Computed values

Y4Mg3Ir (P4/mmm) by DFT (r2SCAN) => elastic constant (C11) 92.9 GPa, elastic constant (C12) 41.1 GPa, elastic constant (C13) 46.6 GPa, elastic constant (C33) 52.8 GPa, elastic constant (C44) 40.1 GPa, elastic constant (C66) 34.1 GPa
CrFeB3 (Cmcm) by DFT (r2SCAN) => net moment 0.00 μB/atom
AlAsO3 (R-3) by hybrid DFT (HSE06) => theoretical band gap 5.24 eV
amorphous Sc0.7Tm0.3O1.5 on 4H-SiC by r²SCAN with hybrid band edges (remark: a learned potential made the glass; this method failed a lab check: barrier for electrons; 4f levels left out) => electron barrier 0.381 eV
Ce2AsON (P3m1) by DFT (r2SCAN) => energy of formation -2.26 eV/atom
YRuCuGe2 (I-4m2) by DFT (r2SCAN) => states at the Fermi level per eV per atom of its element (Y 4d) 0.57, states at the Fermi level per eV per atom of its element (Ru 4d) 1.00, states at the Fermi level per eV per atom of its element (Cu 3d) 0.19, states at the Fermi level per eV per atom of its element (Ge 4s) 0.028, states at the Fermi level per eV per atom of its element (Ge 4p) 0.25
MnNi4Sn (C2/m) by DFT (r2SCAN) => largest spin moment within a sphere 3.55 μB
TlErS2 (R-3m), for T = 300 K by r²SCAN+rVV10 => cubic forces at classical thermal displacements percent of harmonic 20, four phonon percent of heat carrying phonons scattering 23, tunnelling percent of conductivity 5
I4/mmm Sr3Ti2O7(001) on P21/c ZnAs2(100) by r²SCAN+rVV10 => work of separation 0.62 J/m², shortest distance across 2.03 Å, interface dipole -2.58 eV
FeTi2Si2 (P4/mbm), on the lattice of FeTi2Ge2 by DFT (PBEsol) => net moment 0.22 μB/atom
Na2YScTe4 (P2/m) by DFT (PBEsol) => elastic Debye temperature 217.7 K
TiAu (P4/mmm) by DFT (r2SCAN) => Neel temperature 207 K, mean field temperature 346 K, magnon bandwidth 409 meV; vs experimental value: TiAu (Pmma): Néel temperature 36 K (give or take 2, by neutron diffraction, on a polycrystal)
palladium bromide (C2/c) by r²SCAN + SOC (remark: The undoped crystal's own electrons and holes change the coefficient by 10 μV/K or more up to 10¹⁸ per cm³ at 600 K and up to 10¹⁹ at 900 K, and the second set's often at heavier doping and lower temperature too. Those values, of which some even have their sign reversed, hang on the gap, and on giving electrons and holes the same relaxation time. r2SCAN usually makes a gap too narrow. HSE06 gives these bands a gap of 1.84 eV) => undoped conductivity over relaxation time (best conducting, 600 K) 0.0089 ×10¹⁸ per Ω m s, undoped conductivity over relaxation time (best conducting, 900 K) 0.22 ×10¹⁸ per Ω m s, undoped conductivity over relaxation time (second, 600 K) 0.0052 ×10¹⁸ per Ω m s, undoped conductivity over relaxation time (second, 900 K) 0.12 ×10¹⁸ per Ω m s, undoped conductivity over relaxation time (third, 600 K) 0.0028 ×10¹⁸ per Ω m s, undoped conductivity over relaxation time (third, 900 K) 0.054 ×10¹⁸ per Ω m s
YZrZn17 (R3m) by DFT (r2SCAN) => unscreened plasma energy of free electrons 3.99 eV, least unscreened plasma energy over polarisations 3.91 eV, lowest plasmon 13.00 eV, sunlight absorbed by an opaque piece 39 %, daylight through a 10 nm film 15 %, width of hyperbolic range 0.00 eV
Cs3IrH6(110) surface (Fm-3m), film thickness 12.7 Å by hybrid DFT (HSE06) => theoretical band gap 2.66 eV
Pt2NiAl (Cmmm) by DFT (r2SCAN) => states at the Fermi level per eV per atom of its element (Pt 5d) 0.39, states at the Fermi level per eV per atom of its element (Ni 3d) 1.11, states at the Fermi level per eV per atom of its element (Al 3p) 0.15
Cs2TaSI5 (I4mm) by r²SCAN+rVV10 => mean Bader charge (Cs) 0.84 e, mean Bader charge (Ta) 1.97 e, mean Bader charge (S) -0.81 e, mean Bader charge (I) -0.57 e
PtTe (P63mc) by DFT (PBEsol) => phonon-limited resistivity at 300 K along the best direction, with spin-orbit coupling 20.69 μΩ cm, ratio of the highest to the lowest resistivity by direction, with spin-orbit coupling 7.08, phonon-limited resistivity at 77 K by Ziman's formula, with spin-orbit coupling 6.09 μΩ cm, rise of the phonon-limited resistivity with temperature at 300 K, with spin-orbit coupling 0.345 % per K, Drude lifetime of the electrons at 300 K, with spin-orbit coupling 9.1 fs, plasma energy in PBEsol, with spin-orbit coupling 4.31 eV
BaPdS2 (Cmcm) by hybrid DFT (HSE06) => theoretical band gap 1.19 eV
perovskite strontium cobaltite, j: 1.05, double counting: following, bands: r2scan, kelvin: 600 by r²SCAN+DMFT at 600 K with J = 1.05 eV => magnetic ions' share of the states at the poorer edge of the gap by DMFT, taken as 0 if there is no gap or a wide band sets it 0.00 %
Bi2Sn2Se5 (P-3m1), free carriers (electrons) by r²SCAN + SOC (remark: The undoped crystal's own electrons and holes change the coefficient by 10 μV/K or more up to 10¹⁹ per cm³ at 300 K, up to 10²⁰ at 600 K and up to 10²⁰ at 900 K, and the second set's often at heavier doping and lower temperature too. Those values, of which some even have their sign reversed, hang on the gap, and on giving electrons and holes the same relaxation time. r2SCAN usually makes a gap too narrow. HSE06 gives these bands a gap of 0.14 eV) => Seebeck coefficient at 900 K (doping 1e+18 per cm³) 88 μV/K, Seebeck coefficient at 900 K (doping 1e+19 per cm³) 77 μV/K, Seebeck coefficient at 900 K (doping 1e+20 per cm³) -29 μV/K
TaI5Cl6 (P-1) by r²SCAN+rVV10 => energy above hull 8 meV/atom, cohesive energy 2.82 eV/atom, density 4.16 g/cm³, formation energy with spin-orbit coupling -0.866 eV/atom
TlP (F-43m) by Boltzmann equation in r²SCAN (remark: without scattering by electrons; metallic, and in good metals electrons carry most of the heat; the lattice part leaves out scattering by electrons, so may be too high) => ratio of the best direction's lattice thermal conductivity to the worst's at 300 K by the Boltzmann equation in r2SCAN 1.00, lattice thermal conductivity in its worst direction at 300 K by the Boltzmann equation in r2SCAN 21.59 W/(m K), mean lattice thermal conductivity in r2SCAN at 300 K 21.59 W/(m K)
PoCl (C2/m) by r²SCAN + SOC => r2SCAN gap with the coupling 0.57 eV
Ba2CaPt4In3 (P-4m2) by DFT (r2SCAN) => mean Bader charge (Ba) 1.31 e, mean Bader charge (Ca) 1.33 e, mean Bader charge (Pt) -1.30 e, mean Bader charge (In) 0.42 e
Mg6PdBi2 (P-62m) by DFT (r2SCAN) => nearest neighbours (Mg–Pd) 2.71 Å, nearest neighbours (Mg–Bi) 3.01 Å
Mn2PtSe6 (C2/m) by r²SCAN+rVV10 => layer ionisation energy 5.48 eV, layer electron affinity 4.95 eV, layer thickness between outermost nuclei 2.78 Å, layer strain when freed -0.2 %, layer spacing in the crystal 5.93 Å, shortest contact between layers 3.75 Å
a-Se53Ge28As10S9 by r²SCAN+rVV10 (remark: a learned potential made the glass) => density 4.154 g/cm³, Young's modulus 18.515 GPa, mean coordination 2.647, mean bond length 2.376 Å, formation energy -0.173 eV/atom
LiCd2InSe4 (Cm) by a thermal average over PBEsol's bands (fitted to HSE06's, with spin-orbit coupling) => holes' conductivity mass on HSE06's bands 0.941 mₑ
CaSnF6 (R-3), Sb at the Sn position (Sb_Sn) by r²SCAN with HSE06 band edges => emission width at 300 K (hole capture at charge 0) 0.93 eV
BaMgCu2 (P63/mmc) by DFT (r2SCAN) (remark: metallic, and in good metals electrons carry most of the heat) => bulk over shear modulus 2.80, longitudinal sound speed 3.45 km/s, transverse sound speed 1.70 km/s, mean sound speed 1.91 km/s, Debye temperature 195 K, minimum lattice thermal conductivity 0.45 W/(m K)
largely disordered NiSc deposited on HfO2, with 2 O/nm² at the interface by r²SCAN with HSE06 band edges (remark: a learned potential made the glass; doubtful) => hole barrier 4.419 eV